Simulation summary

When chromium tetraboride (CrB$_{4}$) (Immm) (under uniaxial strain of +1.6% in the [100] direction, other dimensions fixed) is calculated with r²SCAN (remark: without LO-TO splitting), the highest zone-center phonon is 945 cm-1. When Mn4InAl (Cmmm) is calculated with GGA-PBEsol (remark: without LO-TO splitting), the highest zone-center phonon is 351 cm-1. We ran HSE on In$_{3}$AlN$_{3}$As (Pmm2) (remark: without LO-TO splitting) and found that its highest zone-center phonon is 567 cm-1. We ran r²SCAN on MnAlSi (I4mm) (remark: without LO-TO splitting) and found that its highest zone-center phonon is 512 cm-1. We ran SevenNet-0 (machine-learned potential) on Mg$_{2}$Sc$_{2}$Cu (I4/mmm) (ε_[100] = -1%, uniaxial) (remark: without LO-TO splitting) and found that its highest zone-center phonon is 210 cm-1. When BaMg$_{2}$O$_{3}$ (Immm) (pressure: 8 GPa) is calculated with GGA-PBEsol (remark: without LO-TO splitting), the highest zone-center phonon is 582 cm-1. We ran r2SCAN+U on AcCoRuO$_{6}$ (P312) (remark: has imaginary modes; without LO-TO splitting) and found that its highest zone-center phonon is 716 cm-1. We ran GFN1-xTB (tight binding) on MoCu$_{8}$ (I4/mmm) (remark: without LO-TO splitting) and found that its highest zone-center phonon is 133 cm-1. We ran GGA-PBEsol on AuGeAs (R3m) (remark: without LO-TO splitting) and found that its highest zone-center phonon is 327 cm-1. We ran MACE-MPA-0 (machine-learned potential) on Y$_{2}$MnV$_{3}$Al$_{4}$C$_{2}$ (Fmmm) (remark: not the ground state; without LO-TO splitting) and found that its highest zone-center phonon is 638 cm-1. When CuNi$_{2}$Al$_{3}$ (P4/mmm) is calculated with PET-OMAD-S (machine-learned potential) (remark: without LO-TO splitting), the highest zone-center phonon is 348 cm-1. When Sn$_{2}$TiS$_{3}$Se$_{3}$ (R3) is calculated with rVV10 (remark: without LO-TO splitting), the highest zone-center phonon is 321 cm-1. We ran HSE06+D3(BJ) on ZrSn$_{2}$S$_{2}$Se$_{4}$ (P3m1) (ε_[0001] = +1.2%, uniaxial) (remark: without LO-TO splitting) and found that its highest zone-center phonon is 340 cm-1. When Ge3Si (P21/m) (-2% biaxial strain in the (001) plane) is calculated with CHGNet 0.3.0 (machine-learned potential) (remark: without LO-TO splitting), the highest zone-center phonon is 468 cm-1. We ran SevenNet-0 (machine-learned potential) on NaPbIrH$_{6}$ (F$\bar{4}$3m) (remark: without LO-TO splitting) and found that its highest zone-center phonon is 2043 cm-1. We ran OFR2 on orthorhombic PdSe2 (Pbca) (remark: without LO-TO splitting) and found that its highest zone-center phonon is 260 cm-1. Experimentally, it has a highest zone-centre phonon of 271.5 cm⁻¹ (orthorhombic puckered pentagonal layered, 300 K, Raman). When VRh$_{2}$Ag (Ama2) is calculated with PET-OMat-S (machine-learned potential) (remark: without LO-TO splitting), the highest zone-center phonon is 232 cm-1. When CsRbGeCl$_{4}$ (I4mm) (ε_[110] = -1%, uniaxial) is calculated with r²SCAN (remark: without LO-TO splitting), the highest zone-center phonon is 208 cm-1. When Hf$_{2}$SiC (P6$_{3}$/mmc) (in the Hf$_{2}$SiN lattice) is calculated with GGA-PBEsol (remark: without LO-TO splitting), the highest zone-center phonon is 627 cm-1. We ran HSE12s on LaAg$_{2}$Al$_{3}$ (P6/mmm) (remark: without LO-TO splitting) and found that its highest zone-center phonon is 365 cm-1. We ran MACE-MPA-0 (machine-learned potential) on La$_{2}$CoN$_{3}$ (Immm) (remark: without LO-TO splitting) and found that its highest zone-center phonon is 455 cm-1. When CrMoPd$_{8}$ (P4/m) is calculated with PET-OMat-S (machine-learned potential) (remark: not the ground state; without LO-TO splitting), the highest zone-center phonon is 204 cm-1. We ran GGA-PBEsol on ScSeF (P4/nmm) (remark: without LO-TO splitting) and found that its highest zone-center phonon is 347 cm-1. We ran r2SCAN+rVV10 on SnGe$_{2}$F$_{6}$ (C2/c) (remark: without LO-TO splitting) and found that its highest zone-center phonon is 545 cm-1.